Simulation summary

## Ba3In3Ge2TaO14 in P3
HSE06 hybrid DFT results
formation energy: -2.30 eV per atom

## Sc3HfGa2C2 in P3m1
DFT (PBEsol) results
formation energy: -0.63 eV per atom

## Ra2LuMoO6 in Immm
r2SCAN+U results
formation energy: -3.02 eV per atom

## Cd4Te3Se in Pmm2
r2SCAN+rVV10 results
formation energy: -0.56 eV per atom

## Sc2SSe2 in Immm
vdW-DF-cx results
remark: doubtful: it includes the strain energy of another functional's geometry
formation energy: -1.83 eV per atom

## silver dithionate in P2_1/c
r2SCAN meta-GGA results
formation energy: -0.96 eV per atom

## Fr2NaPuI6 in Fm-3m
r2SCAN+rVV10 results
formation energy: -1.58 eV per atom

## Na5OsO4N in Cmcm
r2SCAN meta-GGA results
formation energy: -1.30 eV per atom

## HfMo2 in Fd-3m
DFT (PBE) results
formation energy: -0.16 eV per atom
experiment: formation enthalpy = -19.2 kJ/mol, or -0.06633 eV/atom (powder, high-temperature direct synthesis calorimetry)

## Ni2InSb in P-6m2
r2SCAN meta-GGA results
formation energy: -0.20 eV per atom

## Hf3Ti3Te4Se2 in R32, 2 + 2 superlattice
PET-MAD-S 1.6 (machine-learned potential) results
formation energy: -0.88 eV per atom

## MgZn3O4 in Pmmm
DFT-LDA results
remark: doubtful: it includes the strain energy of another functional's geometry
formation energy: -2.10 eV per atom

## BaCu3In in I4mm
HSE06 hybrid DFT results
formation energy: -0.07 eV per atom

## Sc3Ni2Hg in P4/mmm
HSE06 hybrid DFT results
formation energy: -0.51 eV per atom

## Li6CoF8 in Fm-3m
r2SCAN+U results
formation energy: -2.97 eV per atom

## RbPu2O7 in Imma
r2SCAN meta-GGA results
formation energy: -2.41 eV per atom